First-principles data

| formula | symmetry | system | lab value | functional | remark | result |
|---|---|---|---|---|---|---|
| Hf₂TiIrO₈ | C2/m | - | - | DFT-r2SCAN | - | lattice parameter a 9.402 Å; b-axis length 6.297 Å; cell length c 4.702 Å; calculated density 8.652 g/cm3; mean distance to the closest neighbouring atom 1.991 Å; β (conventional cell) 90.58 deg |
| wurtzite InAs | - | under uniaxial strain of -1.6% in the [0001] direction | unstrained InAs (F-43m): density = 5.68 g/cm³ (300 K); unstrained InAs (wurtzite, P63mc): a = 4.274 Å | DFT-r2SCAN | - | lattice parameter a 4.326 Å; cell length c 6.970 Å; calculated density 5.580 g/cm3; mean distance to the closest neighbouring atom 2.632 Å; distance from arsenic to the closest atom in its first coordination shell 2.632 Å; longest center-to-vertex distance in the As coordination polyhedron 2.639 Å |
| 1T-HfSe₂ | - | under uniaxial strain of -0.5% in the [0001] direction | unstrained HfSe2 (CdI2 type, P-3m1): a = 3.748 Å; unstrained HfSe2 (P-3m1): density = 7.46 g/cm³ | r²SCAN+D3(BJ) | - | lattice parameter a 3.745 Å; cell length c 6.168 Å; calculated density 7.458 g/cm3; mean distance to the closest neighbouring atom 2.662 Å; distance from hafnium to the closest atom in its first coordination shell 2.662 Å; longest center-to-vertex distance in the Hf coordination polyhedron 2.662 Å |
| K₂PbCd₂Te₄ | C2/m | - | - | DFT-HSE06 | - | lattice parameter a 17.29 Å; b-axis length 4.629 Å; cell length c 8.643 Å; calculated density 5.207 g/cm3; mean distance to the closest neighbouring atom 3.050 Å; β (conventional cell) 109.7 deg |
| Pd₅InSe | P4/mmm | - | a = 4.027, c = 6.983 Å (powder XRD) | DFT-r2SCAN | - | lattice parameter a 4.049 Å; cell length c 7.089 Å; calculated density 10.37 g/cm3; mean distance to the closest neighbouring atom 2.637 Å; average distance from In to its 12 nearest neighbors 2.842 Å |
| AlB2-type ScB₂ | P6/mmm | - | a = 3.147, c = 3.516 Å (AlB2 type, 298 K) | PBE0 | - | lattice parameter a 3.135 Å; cell length c 3.510 Å |
| CuZnP2O7 | C2 | - | - | DFT-r2SCAN | - | lattice parameter a 6.694 Å; b-axis length 8.202 Å; cell length c 4.534 Å; calculated density 4.231 g/cm3; mean distance to the closest neighbouring atom 1.603 Å |
| Be3ZnO4 | I-42m | - | - | DFT-r2SCAN | - | lattice parameter a 4.021 Å; cell length c 7.838 Å |
| Pt4AgTiCu4 | Pmmm | at 20 GPa | - | DFT-r2SCAN | - | lattice parameter a 2.740 Å; b-axis length 3.469 Å; cell length c 13.54 Å; calculated density 15.35 g/cm3; mean distance to the closest neighbouring atom 2.583 Å; distance from platinum to the closest atom in its first coordination shell 2.564 Å |
| Ba₂InSbSe₅ | Cmc2₁ | - | a = 4.305, b = 18.968, c = 13.034 Å (153 K, diffraction, on the paper's own axes) | B3LYP | - | lattice parameter a 4.373 Å; b-axis length 19.699 Å; cell length c 13.557 Å |
| HfTiAg₁₀ | I4/mmm | - | - | DFT-r2SCAN | - | lattice parameter a 4.140 Å; cell length c 24.58 Å; calculated density 10.29 g/cm3; mean distance to the closest neighbouring atom 2.898 Å; distance from silver to the closest atom in its first coordination shell 2.885 Å; longest center-to-vertex distance in the Ag coordination polyhedron 2.946 Å |
| Ag2InAlTe4 | I-4 | Cd substituting for Ag (site 1 of 2), 1 in 10 | - | DFT-r2SCAN | - | lattice parameter a 6.457 Å; cell length c 12.57 Å; mean dopant-site bond length (CN = 4) 2.846 Å; change in average atomic volume 1.202 % |
| C₂H₆Cd | P2₁/c | - | - | HSE06+D3 | - | lattice parameter a 7.300 Å; b-axis length 7.569 Å; cell length c 8.077 Å; calculated density 2.423 g/cm3; mean distance to the closest neighbouring atom 1.208 Å; β (conventional cell) 118.9 deg |
| PbBi₃Fe₃TiO₁₂ | P1 | - | - | DFT-r2SCAN | not the ground state | lattice parameter a 5.353 Å; b-axis length 6.061 Å; cell length c 9.568 Å |
| BaSrBi₂S₅ | Cm | - | - | DFT-r2SCAN | - | lattice parameter a 14.46 Å; b-axis length 5.316 Å; cell length c 8.480 Å; calculated density 5.019 g/cm3; mean distance to the closest neighbouring atom 2.818 Å; β (conventional cell) 125.4 deg |
| Pb₂CdSnTe₄ | R3m | under uniaxial strain of +2% in the [0001] direction | - | DFT-r2SCAN | - | lattice parameter a 4.497 Å; cell length c 44.93 Å; calculated density 7.319 g/cm3; mean distance to the closest neighbouring atom 3.123 Å; distance from lead to the closest atom in its first coordination shell 3.181 Å; longest center-to-vertex distance in the Pb coordination polyhedron 3.356 Å |